## α-elemental boron, biaxially strained by -3% in the (0001) plane
r²SCAN+rVV10 results
volume: 6.8 Å³/atom
experiment: unstrained B (R-3m): volume 7.32 Å³/atom (diffraction)

## pyrite ferrous disulfide, at 5 GPa
HSE06 results
computed band gap: 1.81 eV

## Y2AsO3F3 (space group P-1)
HSE06 results
computed least direct gap: 5.53 eV

## trigonal Tl2CdAs2Te5 (space group P3m1)
HSE06 results
computed least direct gap: 0.91 eV

## orthorhombic CaNiAl2 (space group Cmcm)
r2SCAN results
phonon-limited resistivity at 300 K: 15.3 μΩ cm

## NaPdAg (space group Imma)
r2SCAN results
net magnetic moment: 0.00 μB/atom

## tetragonal Li2PbF6 (lithium hexafluoroplumbate(IV)) (space group P42/mnm)
HSEsol results
volume: 11.6 Å³/atom

## trigonal CaMg2Cl6 (space group P-31m)
time-dependent LDA results
main peak of electron energy loss by TDDFT: 19.5 eV

## cubic Nb3In (space group Pm-3n)
PBE results
density of states within about 0.2 eV of the Fermi level: 1.607 states/eV per atom

## trigonal LiBF3(BF4) (space group P3)
r2SCAN results
density: 2.07 g/cm³
energy above competing phases: 30 meV/atom
cohesive energy: 5.08 eV/atom

## triclinic SnMoO3F2 (space group P1)
r²SCAN with independent particles and HSE06's gap results
electronic permittivity by independent particles: 4.31
Abbe number: 14.7
spread of the onset of absorption between polarisations: 0.25 eV
limiting solar efficiency of a film 500 nm thick: 1.4 %
absorption coefficient at 589 nm: 0.00 per μm

## tetragonal K2PbP4O12 (space group I-4)
r2SCAN results
depth of the self-trapped hole's level: 1.91 eV
hole self-trapping energy: 0.74 eV

## cubic TaMo3 (space group Fm-3m)
PET-OMAD-S (machine-learned potential) results
shear modulus (Hill average): 84.35 GPa
Young's modulus (Hill average): 226.7 GPa
highest zone-centre vibration of the computed cell: 223.9 cm⁻¹
energy of mixing from Mo and Ta in the Im-3m structure: -103.5 meV/atom
Poisson's ratio (Hill average): 0.344
longitudinal speed of sound in a polycrystal: 5.362 km/s

## tetragonal Ta3Nb2S2 (space group I4/mmm)
r2SCAN results
density: 10.82 g/cm³
cohesive energy: 6.76 eV/atom
states at Fermi level: 0.442 per eV per atom

## LaHg2 (space group P6/mmm)
r2SCAN results
density: 11.26 g/cm³
cohesive energy: 2.20 eV/atom
states at Fermi level: 0.70 per eV per atom

## monoclinic Co2Pt4Ga (space group C2/m), double counting: fixed, kelvin: 600
PBEsol+DMFT at 600 K with a fixed double counting, paramagnetic results
paramagnet's gap by DMFT: 0.0 eV
mass enhancement by DMFT: 2.9
electronic heat capacity coefficient γ by DMFT, per formula unit: 94.7 mJ/(mol K²)
paramagnet's largest lasting local moment along one axis by DMFT: 1.4 μB
largest instantaneous local moment along one axis by DMFT: 1.81 μB